First-principles data

Crystal & Space group & Case & Theory & Remark & Average volume per atom [Å3/atom] & measured \\
\hline
trigonal Cd₂MgS₂Te & P3m1 & pressure: 3 GPa & AM05 & - & 26 & - \\
In3GaAs4 & P3m1 & - & GGA-PBEsol & - & 27 & - \\
monoclinic zirconia & - & - & MACE-MPA-0 (machine-learned potential) & - & 12 & volume 11.70 Å³/atom (diffraction) \\
orthorhombic Hf₃In₃Sc₂ & Immm & - & HSE03 & - & 22 & - \\
BaY2ZnO5 & Pnma & - & r²SCAN & - & 14 & volume 13.81 Å³/atom (diffraction) \\
AlGa3P4 & P3m1 & - & GGA-PBEsol & - & 20 & - \\
orthorhombic BrClTi & Pmn2₁ & - & r2SCAN+U+rVV10 & - & 26 & - \\
MgCuP & P4/nmm & - & GGA-PBEsol & - & 15 & - \\
Ta2MoAu & P4/mmm & - & r²SCAN & - & 17 & - \\
monoclinic Ge₃PbSi₃Sn & Pm & - & r²SCAN & - & 25 & - \\
orthorhombic Sc₂Se₂Te & Immm & - & SCAN+rVV10 & - & 27 & - \\
cubic AlO₆RuSr₂ & Fm3̄m & biaxial ε∥ = +1%, (001) plane & HSE & not the ground state & 11 & - \\